Calculated properties

## L21 SmAg₂In
DFT (r2SCAN) results
relative volume increase due to zero-point motion: 0.34 % of volume
V(300 K): 22.01 A^3/atom
ρ(300 K): 9.07 g/cm^3
static bulk modulus B_0: 82 GPa
bulk modulus K at T = 0 K: 81 GPa
bulk modulus K at T = 300 K: 76 GPa
experiment: volume 21.45 Å³/atom (diffraction)